First-principles data

According to LDA, antifluorite dilithium telluride (space group Fm-3m) has an average volume per atom of 21.6 Å³ per atom. Experiment gives it a volume of 22.93 Å³/atom (diffraction).

At the PBEsol level, lithium fluoride (-1% biaxial strain in the (111) plane) shows an average volume per atom of 7.9 Å³ per atom. As measured, unstrained LiF (Fm-3m) has a volume of 8.17 Å³/atom (diffraction).

At the PBEsol level, zinc(II) selenide (+0.75% biaxial strain in the (001) plane) shows an average volume per atom of 22.4 Å³ per atom. Experiment gives unstrained ZnSe (F-43m) a volume of 22.76 Å³/atom (diffraction).

At the r2SCAN level, KTlAl<sub>2</sub>O<sub>4</sub> (space group R-3m) shows an average volume per atom of 16.3 Å³ per atom.

At the r2SCAN level, Mg6V4As2O21 (space group C2) shows an average volume per atom of 12.0 Å³ per atom.

At the r2SCAN level, ZrTaN2 (space group P63/mmc) shows an average volume per atom of 11.2 Å³ per atom.

According to vdW-DF, silver(I) iodide (space group F-43m) has an average volume per atom of 39.8 Å³ per atom. When it is measured, the volume is 34.31 Å³/atom (diffraction).

At the r2SCAN level, Nb<sub>3</sub>S<sub>4</sub> (space group P6<sub>3</sub>/m) shows an average volume per atom of 19.5 Å³ per atom.